Computed values

Measurements on FeS (P4/nmm) find a Sommerfeld coefficient of 3.8 mJ/(mol K²) (from 0.4 to 15 K, from the heat capacity, on crystals). According to PBEsol+DMFT, iron monosulfide (FeS) [P4/nmm] (ε_[100] = +2%, uniaxial) has an electronic heat capacity coefficient γ of 3.330 mJ/(mol K²).
According to PBEsol+DMFT, TiAl3N4 [Pm-3m] has an electronic heat capacity coefficient γ of 4.448 mJ/(mol K²).
At the r2SCAN level, TbMg2 [P63/mmc] shows an energy above hull of 5 meV/atom, a states at Fermi level of 0.97 per eV per atom, an unenhanced Sommerfeld coefficient of 6.84 mJ/(mol K²) and a density of 4.42 g/cm³.
Experimentally, Eu2SnS4 (orthorhombic) has a density of 4.77 g/cm³ (calculated from X-ray doubled cell). According to r2SCAN+rVV10, Eu2SnS4 [Pbam] has an energy above hull of 16 meV/atom, a cohesive energy of 4.62 eV/atom, a states at Fermi level of 0.65 per eV per atom, an unenhanced Sommerfeld coefficient of 10.71 mJ/(mol K²), a density of 5.47 g/cm³ and a formation energy with spin-orbit coupling of -1.690 eV/atom.
At the PBEsol+DMFT level, LuNi4Ga2Al [R-3m] (ε_biax = +0.5% in the (10-10) plane) shows an electronic heat capacity coefficient γ of 8.848 mJ/(mol K²).
According to r2SCAN+rVV10, BaPdPtSb2 [I4/mmm] has an energy above hull of 11 meV/atom, a cohesive energy of 4.56 eV/atom, a states at Fermi level of 0.36 per eV per atom, an unenhanced Sommerfeld coefficient of 4.25 mJ/(mol K²), a density of 9.32 g/cm³ and a formation energy with spin-orbit coupling of -0.868 eV/atom.
According to r2SCAN, TiPd2Au2 [C2/m] has an energy above hull of 0.0 meV/atom, a cohesive energy of 4.42 eV/atom, a states at Fermi level of 0.52 per eV per atom, an unenhanced Sommerfeld coefficient of 6.15 mJ/(mol K²), a density of 13.7 g/cm³ and a formation energy with spin-orbit coupling of -0.487 eV/atom.
According to r2SCAN, Cr4Rh2Ir3 [C2/m] has an energy above hull of 38 meV/atom, a cohesive energy of 5.31 eV/atom, a states at Fermi level of 0.86 per eV per atom, an unenhanced Sommerfeld coefficient of 18.18 mJ/(mol K²), a density of 13.38 g/cm³ and a formation energy with spin-orbit coupling of -0.184 eV/atom.
At the r2SCAN level, CaCu6Sn6 [Immm] shows an energy above hull of 103 meV/atom, a cohesive energy of 3.49 eV/atom, a states at Fermi level of 0.30 per eV per atom, an unenhanced Sommerfeld coefficient of 9.2 mJ/(mol K²), a density of 7.85 g/cm³ and a formation energy with spin-orbit coupling of -0.024 eV/atom.
According to r2SCAN, HfZrRu [I4mm] has an energy above hull of 104 meV/atom, a cohesive energy of 6.59 eV/atom, a states at Fermi level of 0.91 per eV per atom, an unenhanced Sommerfeld coefficient of 6.48 mJ/(mol K²), a density of 10.94 g/cm³ and a formation energy with spin-orbit coupling of -0.477 eV/atom.
According to PBEsol+DMFT, CaMgCo4 [F-43m] (-0.75% uniaxial strain along [001]) has an electronic heat capacity coefficient γ of 123.36 mJ/(mol K²).
At the PBEsol+DMFT level, La4Ni3O8 [I4/mmm] (at 6 GPa) shows an electronic heat capacity coefficient γ of 25.86 mJ/(mol K²).